Simulation summary

r2SCAN+rVV10 gives an ultrathin sheet of MoV2O8 [Cm, no. 8] (1 ML) a cleaving energy of 0.49 J/m².

r2SCAN+rVV10 predicts that Ba4Sb5Br2 [I4/mmm, no. 139] has a formation enthalpy of -1.37 eV/atom.

PBE against the same mixture predicts that CuNaS [P4/nmm, no. 129] (compare: mixture) has a PBE decomposition energy Ed (compound minus competing-phase mixture) of 54 meV/atom.

GGA-PBEsol gives Co6TaNb [P-6m2, no. 187] an e-ph resistivity at 300 K (I ∥ ab) of 13.17 μΩ cm, a c-axis ρe-ph at 300 K of 9.820 μΩ cm, a total EPC strength λ of 0.201 and a mean free path of electrons at 300 K of 8.959 nm.

r2SCAN+D4 predicts that HgCuSBr [Pmn21, no. 31] has an atomic volume of 24.5 Å3/atom. In the lab, HgCuSBr (Pbam) shows a volume of 23.72 Å³/atom (diffraction).

GGA-PBEsol gives Os2LuSi2 [I4/mmm, no. 139] a formation enthalpy of -0.69 eV/atom.

HSE gives PbIF [Pnma, no. 62] a theoretical bandgap energy of 3.60 eV.

GGA-PBEsol gives SrSb [P-62m, no. 189] a D_calc of 4.832 g/cm³.

r²SCAN gives Cu2NiBa3 [P63/mmc, no. 194] a magnetic moment per atom of 0.00 μB per atom.

HSE06+D3 gives AlIn2AsSe3 [P3m1, no. 156] a theoretical bandgap energy of 1.02 eV.

GGA-PBE predicts that Na3H(OH)2 [Ama2] has a shear modulus μ of 8.8 GPa and a modulus of elasticity in tension of 22 GPa.

GGA-PBEsol gives body-centered cubic Li (at p = 1 GPa) a DOS within ~0.2 eV of EF of 0.474 states/eV per atom, an average vF of 8.276 10⁵ m/s, an arithmetic mean of the Voigt and Reuss shear moduli of 4.22 GPa, a Hill-averaged Young's modulus of 11.70 GPa, an elastic constant C11 of 17.66 GPa and an elastic constant C12 of 16.43 GPa. In experiments on Li (Im-3m) at ambient pressure, the shear modulus is 2.83 GPa (acoustic pulse-echo). In experiments on Li (bcc, Im-3m) at ambient pressure, the Young's modulus is 11.5 GPa, the C11 is 13.5 GPa (298 K) and the C12 is 11.4 GPa (298 K).

PET-OMat-S (machine-learned potential) predicts that TiP-type ZrAs has an atomic volume of 20.6 Å3/atom. Measurements on it find a volume of 20.16 Å³/atom (diffraction).

r²SCAN predicts that PdRa2TeO6 [C2/m, no. 12] has a theoretical minimum direct band gap of 1.30 eV.

LDA gives wulfenite (MoPbO4) an atomic volume of 14.0 Å3/atom. In experiments on it, the volume is 14.88 Å³/atom (diffraction).

r²SCAN gives CuPt [P-6m2, no. 187] an atomic volume of 13.7 Å3/atom.

r2SCANh gives Be2ZnN2 [P-4m2, no. 115] a magnetic moment per atom of 0.00 μB per atom.

r²SCAN gives Cr3KS5 [C2/m, no. 12] (remark: the magnetic order is undecided) a magnetic moment per atom of 0.00 μB per atom.

r²SCAN gives La2MgGe2 [P4/mbm] a formation enthalpy of -0.85 eV/atom.

GGA-PBE gives GaCu4Ca [P-6m2, no. 187] a spin polarization of the current (negative for minority spin) of 0.0 %.

PET-MAD-S 1.6 (machine-learned potential) predicts that Cs2NaF3 [P-3m1] has a wavenumber of the lowest-lying optical phonon at the Brillouin zone centre (negative if imaginary) of 46.86 cm-1.

r2SCAN+U predicts that Mn5Co3O12 [R3, no. 146] has a D_calc of 5.41 g/cm³ and an energy relative to competing phases of 9 meV/atom.

GFN1-xTB (tight binding) predicts that silicon-site arsenic in Si3Ge5 [P-43m, no. 215] (1 out of 12) has a theoretical widest DOS gap near the Fermi level EF of 0.262 eV and a theoretical energy gap between occupied and unoccupied states of 0.000 eV.

r²SCAN gives ScB3C3 [Pm-3n, no. 223] an atomic volume of 7.5 Å3/atom.